First-principles data

crystal; space group; functional; atomic volume [Å^3/atom]; lab value
Li₂MnCrO₄; C2/m, no. 12; r2SCAN+U; 9.0; -
MgAl₂O₄ spinel; -; HSE; 9.4; volume 9.87 Å³/atom (diffraction)